{"formula": "CrPdRh2", "sg": "R-3m", "xc": "DFT-r2SCAN", "energy above hull [meV/atom]": 80, "cohesive energy [eV/atom]": 4.69, "states at Fermi level [per eV per atom]": 0.87, "unenhanced Sommerfeld coefficient [mJ/(mol K²)]": 8.16, "density [g/cm³]": 10.89}
{"formula": "layered perovskite O4RuSr2", "sg": "I4/mmm", "xc": "PBEsol+DMFT", "electronic heat capacity coefficient γ [mJ/(mol K²)]": 18.522, "experiment": "Sommerfeld coefficient 38.22 mJ/(mol K²) (from 1.5 to 7 K, from the heat capacity, on a single crystal)"}